Computed values

1. Sr4Ag3Au5 in Pm: r2SCAN calculated electronic band gap 0.0 eV
2. Mg4SnSe2Te3 in R3m, under biaxial strain of -2% in the (0001) plane: HISS+SOC calculated electronic band gap 0.4 eV
3. SrMg3PbN4 in Cm: HSE06 calculated electronic band gap 1.4 eV
4. Hf2PdCu in P4/mmm: HSE06 calculated electronic band gap 0.0 eV
5. WOI2Br in P42/mnm: HSE06 calculated electronic band gap 1.2 eV
6. BaBi2O6 in P-31m: PBE0 calculated electronic band gap 3.7 eV; vs expt.: band gap = 2.6 eV (powder, 295 K, diffuse reflectance)
7. Ba4PBiO in I4mm, (100) surface, 5.1 Å film: HISS+SOC calculated electronic band gap 0.8 eV
8. CoCu7 in Fm-3m: PBEsol+DMFT (remark: not the ground state) calculated electronic band gap 0.0 eV
9. Zr2MoGe6(0 0 1) surface in C222, 6.9-Å-thick slab: PBEsol calculated electronic band gap 0.0 eV
10. PbCdZn4BeIn8Se20 in I-4: HSE06 calculated electronic band gap 1.1 eV
11. Ca3Mg7Pt4 in C2/m: r2SCAN calculated electronic band gap 0.0 eV
12. Ba5Nb4O15 in P-3m1: HSE06 calculated electronic band gap 4.1 eV; vs expt.: band gap = 3.59 eV (powder, UV-vis diffuse reflectance)
13. NaCeTe2 in R-3m: HSE06 calculated electronic band gap 2.1 eV
14. Ga2SeS2 in R3m: HSE06+D3 calculated electronic band gap 1.7 eV
15. CaMnO2 in P21/m: HSE06 calculated electronic band gap 3.7 eV
16. NbSe4 in P4/mcc: HSE06 calculated electronic band gap 0.0 eV
17. C14H8N2 in P21, external pressure of 3 GPa: TASK (remark: doubtful: this method may have relaxed the cell to another structure than the given one) calculated electronic band gap 2.7 eV
18. Ba6PtAg in P-31c: r2SCAN calculated electronic band gap 0.0 eV
19. Ti3W(0 0 1) surface in Cmcm, 6.6-Å-thick slab: HSE12s calculated electronic band gap 0.0 eV
20. Rh2Bi2SeS in P21: HSE06 calculated electronic band gap 0.8 eV
21. Bi4MgTe7 in P-3m1: HSE06 calculated electronic band gap 1.2 eV
22. Cu3AsSe3S in Cm: r2SCAN calculated electronic band gap 0.0 eV
23. Sb2Ga2NAs3 in P3m1: r2SCAN-L calculated electronic band gap 0.0 eV
24. wurtzite boron monophosphide: DD-r2SCANH calculated electronic band gap 1.7 eV; vs expt.: BP (adamantine, F-43m): band gap = 2.0 eV (300 K)